DFT results

trigonal BiFePtO6 (No. 163); r²SCAN+U; cell volume per atom: 11.7 Å^3/atom
monoclinic MgReN3 (No. 15); r2SCAN meta-GGA; cell volume per atom: 22.1 Å^3/atom
tetragonal NbPt3 (No. 139); r2SCAN meta-GGA; cell volume per atom: 15.7 Å^3/atom [experiment: NbPt3 (P21/m): volume = 15.35 Å³/atom (diffraction)]
tetragonal La2Pd3CuZn4 (No. 115); r2SCAN meta-GGA; cell volume per atom: 19.1 Å^3/atom
rhombohedral SnSiSe3 (No. 148); DFT (PBEsol); cell volume per atom: 24.3 Å^3/atom
tetragonal RhIn2 (No. 123); r²SCAN-L; cell volume per atom: 21.5 Å^3/atom
orthorhombic Mn3Si (No. 59); r2SCAN meta-GGA; cell volume per atom: 12.5 Å^3/atom [experiment: Mn3Si (Fm-3m): volume = 11.71 Å³/atom (diffraction)]
MnIrBr6 (R-3); vdW-DF-cx; cell volume per atom: 23.5 Å^3/atom
monoclinic GaAlS3 (No. 9), under uniaxial strain of +1% in the [001] direction; r2SCAN meta-GGA; cell volume per atom: 22.1 Å^3/atom
orthorhombic TiP2 (No. 62); r2SCAN meta-GGA; cell volume per atom: 14.2 Å^3/atom
orthorhombic LuRhGe2 (No. 62); r2SCAN meta-GGA; cell volume per atom: 17.4 Å^3/atom
antifluorite Mg2C, (001) plane strained biaxially by -1.5%; r2SCAN meta-GGA; cell volume per atom: 12.9 Å^3/atom
alpha-NbPd3, (110) plane strained biaxially by -0.5%; r²SCAN+SOC; cell volume per atom: 15.2 Å^3/atom [experiment: unstrained NbPd3 (I4/mmm): volume = 15.01 Å³/atom (diffraction)]
Hg5ZnS4TeSe (Pm), at 0.5 GPa; DFT (PBEsol); cell volume per atom: 26.1 Å^3/atom
trigonal Hf4SnS6Se4 (No. 156), at p = 0.5 GPa; rev-vdW-DF2; cell volume per atom: 23.0 Å^3/atom
tetragonal Ba2FeSnO6 (No. 123); r²SCAN+U; cell volume per atom: 13.3 Å^3/atom
tetragonal CrFeIr2 (No. 119); r2SCAN meta-GGA; cell volume per atom: 13.4 Å^3/atom
trigonal AlSi8S (No. 164); HSE06+D3; cell volume per atom: 19.9 Å^3/atom
orthorhombic Rb2CoO4 (No. 62); r²SCAN+U; cell volume per atom: 18.1 Å^3/atom
BSb (F-43m); RPBE; cell volume per atom: 18.7 Å^3/atom
Ba6InAl (I4/mmm); r2SCAN meta-GGA; cell volume per atom: 52.2 Å^3/atom
tetragonal Al2SSe2 (No. 109); DFT (PBEsol); cell volume per atom: 26.8 Å^3/atom
tetragonal MoPtO4 (No. 109); HSE06 hybrid DFT; cell volume per atom: 10.9 Å^3/atom
cubic ZrPdNiSn (No. 216); HSE06 hybrid DFT; cell volume per atom: 16.6 Å^3/atom